scheelite-type silver pertechnetate (space group I4<sub>1</sub>/a)
functional: r²SCAN
Ag root mean square displacement (1D RMSD) at 298 K: 0.134 Å
Tc root mean square displacement (1D RMSD) at 298 K: 0.112 Å
O root mean square displacement (1D RMSD) at 298 K: 0.138 Å

GaNH<sub>2</sub> (space group P3m1)
functional: r2SCAN+rVV10
energy cost of exfoliation per unit area (ΔE<sub>exf</sub>): 36.2 meV/Å^2
per-atom exfoliation energy: 79 meV/atom
electrostatic potential step across the monolayer: 3.51 eV
out-of-plane distance between a layer's outermost nuclei: 3.27 Å
monolayer strain on release from the crystal: -0.3 %

MnTe<sub>2</sub>O<sub>5</sub> (space group Pbcn), Va<sub>Mn</sub><sup>0</sup>, Mn-rich
functional: r2SCAN+U
ΔM<sub>tot</sub>: 7 Bohr magnetons

Mn<sub>3</sub>GaB (space group Pm-3m)
functional: r²SCAN
maximum local magnetic moment: 3.06 Bohr magnetons
magnetization: 1.71 T
absolute spin polarisation at the Fermi level: 16 %
energy by which FM order is favored over the best competing order: 53.1 meV per magnetic atom

V2O3(SeO4)2 (space group C2/c), electrons
functional: HSE06 with spin–orbit coupling
S at carrier concentration 1e+18 cm⁻³ and T = 300 K: -630 uV/K
S at carrier concentration 1e+19 cm⁻³ and T = 300 K: -433 uV/K
S at carrier concentration 1e+20 cm⁻³ and T = 300 K: -243 uV/K
S at carrier concentration 1e+21 cm⁻³ and T = 300 K: -92 uV/K

TaVMoFe (space group F-43m)
functional: r2SCAN with spin–orbit coupling
local orbital moment on Ta for spin quantisation along the a axis: -0.023 Bohr magnetons
local orbital moment on V for spin quantisation along the a axis: -0.052 Bohr magnetons
local orbital moment on Fe for spin quantisation along the a axis: 0.061 Bohr magnetons

MgCdGe2P4 (space group I-4)
functional: r²SCAN
remark: signs depend on the cell's orientation
piezoelectric coefficient d<sub>14</sub>: 2.1 pC/N
piezoelectric coefficient d<sub>15</sub>: 0.7 pC/N
piezoelectric coefficient d<sub>31</sub>: 1.0 pC/N
piezoelectric coefficient d<sub>36</sub>: 1.4 pC/N

Ag<sub>5</sub>SbS<sub>4</sub> (space group Immm)
functional: r²SCAN
mean atoms-in-molecules (AIM) basin volume for Ag: 20.6 Å³
mean atoms-in-molecules (AIM) basin volume for Sb: 19.6 Å³
mean atoms-in-molecules (AIM) basin volume for S: 21.9 Å³

carbon dioxide-III
functional: LDA
remark: doubtful: it includes the strain energy of another functional's geometry
enthalpy of formation: -1.4 eV per atom

Ca<sub>8</sub>Pt<sub>7</sub>SiF<sub>48</sub> (01-12) (space group R-3)
functional: r²SCAN
surface energy per unit area: 0.4 J m-2

Ho<sub>3</sub>Pt<sub>4</sub>Al<sub>7</sub> (space group C2/m)
functional: r2SCAN, for the best-conducting or the mean polarisation
remark: above a zero of ε1 at 3.71 eV that is too damped to count
lowest plasmon excitation energy (polarization-averaged or polarized along the best-conducting direction): 16.28 eV

V<sub>6</sub>O<sub>11</sub> (space group P-1)
functional: r²SCAN
volume: 10 Å³ per atom
observed: volume 10.00 Å³/atom (diffraction)